Cu3Ga3Se4Br4 (I222) / r2SCAN+D4, averaged at 300 K / average hole effective mass: 1.71 m_0
AlTaTe<sub>4</sub> (P2/m, No. 10), 2D sheet, 1 monolayer / PBE+D3(BJ) / cleaving energy: 0.5 J m⁻²
LiP<sub>4</sub>Zr<sub>3</sub> (I4/mmm, No. 139) / PBEsol / formation enthalpy: -1.2 eV per atom
orthorhombic Al<sub>6</sub>Mn, pH: 7 / a Pourbaix diagram (r2SCAN, with tabulated energies of ions and oxides) / aqueous decomposition free energy ΔG<sub>pbx</sub> at 0 V and pH 7: 4.06 eV per atom / fraction of non-O, non-H atoms dissolved or released as gas at pH 7 and 0 V: 14 %
stannic sulfide (R-3m, No. 166) / r2SCAN+rVV10 / net magnetic moment μ: 0.0 μB/atom
CsFe<sub>2</sub>RbTe<sub>4</sub> (P2/c, No. 13) / r2SCAN linear response, Monte Carlo / linear-response Néel temperature T<sub>N</sub>: 290 K
Ra2SrAg3Sb3 (P6322) / r2SCAN+rVV10 / mass per unit volume: 7.17 g cm⁻³ / energy above the convex hull of competing phases: 20 meV per atom / crystal binding energy relative to isolated atoms: 3.40 eV per atom
F<sub>3</sub>Li<sub>8</sub>O (R-3m, No. 166) / r2SCAN+rVV10, for the best-conducting or the mean polarisation / lowest plasmon excitation energy (polarization-averaged or polarized along the best-conducting direction): 3.64 eV
Be<sub>2</sub>N<sub>2</sub>Zn (I4/mmm, No. 139) / r2SCAN / mass per unit volume: 3.68 g cm⁻³ / crystal binding energy relative to isolated atoms: 4.53 eV per atom
Ba<sub>3</sub>Ge<sub>3</sub>Sr<sub>2</sub> (Ima2, No. 46) / r2SCAN / formation enthalpy: -0.6 eV per atom
PbS<sub>3</sub>Ti (P4mm, No. 99) / r2SCAN / formation enthalpy: -1.1 eV per atom
MnO<sub>4</sub>Pd<sub>3</sub> (Cmmm, No. 65) / HSE06 / maximum local magnetic moment: 4.11 Bohr magnetons / net magnetization: 0.00 T
elpasolite Cs2NaLaCl6 (Fm-3m), temperature: 300 / PET-OMat, anharmonic (SCPH) (on a structure that the potential relaxed and DFT didn't) / minimum static SCPH frequency in the supercell at 300 K with a machine-learning interatomic potential: -8 cm^-1 / static-limit frequency of the lowest-lying mode that doubles the unit cell, from SCPH at 300 K with a machine-learned force field: -7 cm^-1 / anharmonicity measure σ^A at 300 K (SCPH, MLIP): 0.42 / MLIP-based SCPH lattice vibrational free energy at 300 K: -77.2 meV per atom / lowest temperature of dynamical stability from SCPH with an MLIP: 340 K
HgCmF5 (P63/mmc) / r2SCAN / mass per unit volume: 9.41 g cm⁻³ / energy above the convex hull of competing phases: 34 meV per atom / crystal binding energy relative to isolated atoms: 4.33 eV per atom
AlBP<sub>2</sub> (P-4m2, No. 115), uniaxially strained by +2% along [100], zero transverse strain / PBE0 / calculated direct band gap: 2.111 eV
LiMnN<sub>2</sub> (Pna2<sub>1</sub>, No. 33) / r2SCAN / mass per unit volume: 3.48 g cm⁻³ / energy above the convex hull of competing phases: 134 meV per atom / crystal binding energy relative to isolated atoms: 4.01 eV per atom / DOS at E<sub>F</sub>: 0.13 per eV per atom
Ag3BaTa3O10 (Fmm2) / PBE / calculated smallest valence-to-conduction band separation at the same k-point: 1.62 eV
B<sub>2</sub>Cr<sub>2</sub>Mn (P4/mbm, No. 127) / PBE / mean atomic volume: 9 Å3/atom
face-centered cubic metallic silver, (001) biaxial strain, ε = -1% / r2SCAN / basal-plane resistivity due to electron-phonon scattering at 300 K: 1.749 μΩ·cm / phonon-limited electrical resistivity ρ<sub>c</sub> at 300 K: 1.766 μΩ·cm / total EPC strength λ: 0.139 / 300 K electron mean free path: 49.94 nm [measured: unstrained Ag (Fm-3m): resistivity 1.59 μΩ cm (bulk), electron–phonon coupling constant 0.1 (empirical, from tunnelling, Tc and specific heat); unstrained Ag (cubic, Fm-3m): resistivity 1.59 μΩ cm (293 K)]
HfTi2C3 (P-3m1) / r2SCAN / lowest zone-centre optic mode frequency (negative when imaginary): 160.5 cm^-1
BInPSb (R3m, No. 160), (0001) biaxial strain, ε = +1.5% / PBEsol / mean atomic volume: 22 Å3/atom
Rb2NiCl6 (Fm-3m) / r2SCAN+rVV10 / net magnetic moment μ: 0.0 μB/atom
niobium monophosphide (I4<sub>1</sub>md, No. 109) / PBEsol / mass per unit volume: 6.621 g cm⁻³ / ⟨d<sub>NN</sub>⟩: 2.517 Å / cell parameter a: 3.319 Å / lattice constant c: 11.28 Å / average distance from the Nb site to its 6 nearest neighbors: 2.521 Å [measured: density 6.5 g/cm³ (tetragonal, 298 K), a = 3.334, c = 11.373 Å (single crystal, single-crystal X-ray diffraction)]
BN (F-43m), -0.5% biaxial strain in the (001) plane / non-SCC DFTB (tight binding) / E<sub>strained</sub> − E<sub>unstrained</sub>: 0.699 meV per atom / avg. in-plane stress (+ = tension): -3.570 GPa